Q: What does r2SCAN+rVV10 give for strontium gallium antimonide (SrGa2Sb2) [No. 194]?
A: The shear modulus μ is 31 GPa and the Young's modulus of elasticity is 78 GPa.

Task: estimate the HSE result for rock salt NiO (temperature: 300) (remark: without scattering by spins).
Answer: lattice contribution to the thermal conductivity at 300 K, maximum over all directions (Boltzmann transport, HSE06) 40.22 W/(m K), orientation-averaged phonon thermal conductivity at 300 K excluding phonon-isotope scattering (BTE with the HSE06 hybrid functional) 41.67 W/(m K), κ_L along a at 300 K (HSE06, BTE) 40.22 W/(m K), HSE06 phonon thermal conductivity in the b direction at 300 K from Boltzmann transport theory 40.22 W/(m K) and c-axis lattice thermal conductivity at 300 K from the Boltzmann transport equation with HSE06 40.22 W/(m K)
Experiment gives it a thermal conductivity of 20 W/(m K) (ceramic, 300 K, 11.5% porosity).

Q: What does r2SCAN+U give for K2CrCl5·H2O [No. 62]?
A: The heat capacity per unit mass at constant volume and 298 K is 0.683 kJ/(kg K).

Q: What does r²SCAN give for a Pt atom occupying an Au lattice site in Heusler ZrAu2In [No. 225] (1 in 16)?
A: The electronic DOS in a window of about ±0.4 eV centered on the Fermi energy is 0.300 states/eV per atom.

Task: estimate the HSE result for magnesium platinum gallium oxide (Mg2PtGaO6) [No. 146].
Answer: theoretical E_g 0.20 eV

Q: What does r2SCAN shifted to the HSE06 gap give for Cu2CdGeSe3S [No. 8]?
A: The theoretical onset–gap separation (E_onset − E_gap) is 0.03 eV, the E_onset (direct absorption, α = 10/μm) is 2.00 eV, the direct absorption coefficient at 589 nm is 12 per μm and the theoretical maximum power conversion efficiency of a 0.5 μm thick solar cell from direct absorption is 30.5 %.

Q: What does r²SCAN give for intermetallic YPdPt [No. 63]?
A: The volume-normalized absorption cross section of a small nanosphere in water (400–700 nm) is 15 μm²/μm³ and the volume-normalized absorption cross section of a small nanosphere in water (700–1350 nm) is 5.9 μm²/μm³.

Task: estimate the HSE03 result for a neutral missing Ta atom (next to 12 Al) in intermetallic Ta2CuAl5 [No. 123] (32-atom cell).
Answer: electronic DOS in a window of about ±0.4 eV centered on the Fermi energy 0.335 states/eV per atom

Task: estimate the Boltzmann equation in r2SCAN+rVV10 result for Be4AlSbTe4 [No. 160] (temperature: 300).
Answer: direction-averaged lattice thermal conductivity κ_L at 300 K from dispersion-corrected r2SCAN 34.1 W/(m K), 300 K lattice thermal conductivity (LTC) in the lowest-κ direction from r2SCAN Boltzmann transport calculations 25.21 W/(m K), κ_L,max/κ_L,min at 300 K (r2SCAN, BTE) 1.53, r2SCAN BTE mode-averaged phonon linewidth normalized by frequency at 300 K 0.36 % and off-diagonal fraction κ_OD/κ_L at 300 K (BTE, r2SCAN) 0.28 %

Task: estimate the r2SCAN+rVV10 result for Sb4SiTe7 [No. 164].
Answer: in-plane (ab) hole effective mass 0.059 m₀ and effective hole mass along the crystallographic c axis 0.49 m₀

Q: What does r2SCAN+rVV10 give for strontium calcium plutonium selenide (SrCa2PuSe4) [No. 10]?
A: The magnitude of the spin contribution to the plutonium magnetic moment in the presence of SOC is 5.09 Bohr magnetons and the net spin magnetic moment including spin–orbit interaction is 5.80 μB per formula unit.

Task: estimate the HSE result for bismuth vanadium oxide (BiVO4) [No. 52].
Answer: theoretical E_g 3.33 eV

Q: What does r2SCAN+rVV10 give for cesium neptunium sulfide (Cs2Np2S5) [No. 64]?
A: The net magnetic moment μ is 0.67 μB/atom.

Q: What does r²SCAN give for strontium ruthenium oxide (SrRuO3) [No. 63]?
A: The K/G is 1.80, the longitudinal sound velocity is 6.72 km/s, the shear wave velocity is 3.79 km/s, the average acoustic velocity is 4.22 km/s, the Debye temperature (Θ_D) is 546 K and the κ_min is 1.5 W/(m K).
In experiments on SrRuO3 (Pnma), the longitudinal speed of sound is 6.312 km/s (polycrystal, 295 K, experimental column of Table IV), the transverse speed of sound is 3.083 km/s (polycrystal, 295 K, experimental column of Table IV) and the Debye temperature is 413 K (polycrystal, calorimetric, T^3 term of the low-temperature specific heat).

Task: estimate the B3PW91 result for ZnHg3SeTe3 [R3m].
Answer: theoretical E_g 0.73 eV

Q: What does HSE give for Ag2CdGeS2Se2 [Fmm2]?
A: The V/N is 24.9 Å3/atom.